Simulation summary

ordered Al0.5In0.5 (space group P4/mmm, tetragonal) / DFT (r2SCAN) / V/N: 21.3 Å³ per atom
LaAl4 (space group Imma) / DFT (r2SCAN) / V/N: 20.9 Å³ per atom
BiVO4 (space group Ama2) / DFT (PBE) / V/N: 15.4 Å³ per atom [experiment: BiVO4 (Pbcn): volume 13.51 Å³/atom (diffraction)]
AlCdBr4 (space group P-3, trigonal) / r2SCAN+rVV10 / V/N: 30.9 Å³ per atom
Ca2VO4 (space group I41/amd) / r2SCAN+U / V/N: 13.2 Å³ per atom
half-Heusler TiNiGe (space group F-43m) / DFT (LDA) / V/N: 14.2 Å³ per atom
Ba3TiMoO8 (space group R3m) / DFT (PBE) / V/N: 17.7 Å³ per atom
PdTeSe (space group P-3m1) / r2SCAN+rVV10 / V/N: 21.9 Å³ per atom